First-principles data

According to r2SCAN, WO3 (P6mm, No. 183) has a volume of 15.2 Å³/atom. Experiment gives WO3 (P21/c) a volume of 13.24 Å³/atom (diffraction).

At the WC level, Ag shows a volume of 16.9 Å³/atom. When Ag (Fm-3m) is measured, the volume is 17.06 Å³/atom (diffraction).

At the r²SCAN+rVV10 level, ThMoSi (P4/nmm) shows a volume of 21.0 Å³/atom.

At the PBE level, A-site-ordered perovskite Ru4Cu3CaO12 shows a volume of 10.4 Å³/atom. In the lab, Ru4Cu3CaO12 (Im-3) shows a volume of 10.25 Å³/atom (diffraction).

At the PBE+rVV10L level, 2H-SnS2 shows a volume of 23.6 Å³/atom.

At the PBE level, CdMgTe2 (Cm, No. 8) shows a volume of 35.2 Å³/atom.

According to MACE-MPA-0 (machine-learned potential), TaAl (P4/mmm) has a volume of 16.7 Å³/atom.

According to PET-OMAD-S (machine-learned potential), HgZn2SeTe2 (I-4m2, No. 119) has a volume of 28.1 Å³/atom.

At the PBE+D3(BJ) level, ZnSiN2 (P3m1, No. 156) (biaxial ε∥ = +2%, (10-10) plane) shows a volume of 10.8 Å³/atom.

At the r²SCAN+rVV10 level, TiBaN2 (P4/nmm, No. 129) shows a volume of 15.8 Å³/atom.

At the r2SCAN level, IrPSe (P2_13, No. 198) shows a volume of 16.5 Å³/atom.

At the r2SCAN level, LiMg2Sn2 (P-3m1) shows a volume of 24.8 Å³/atom.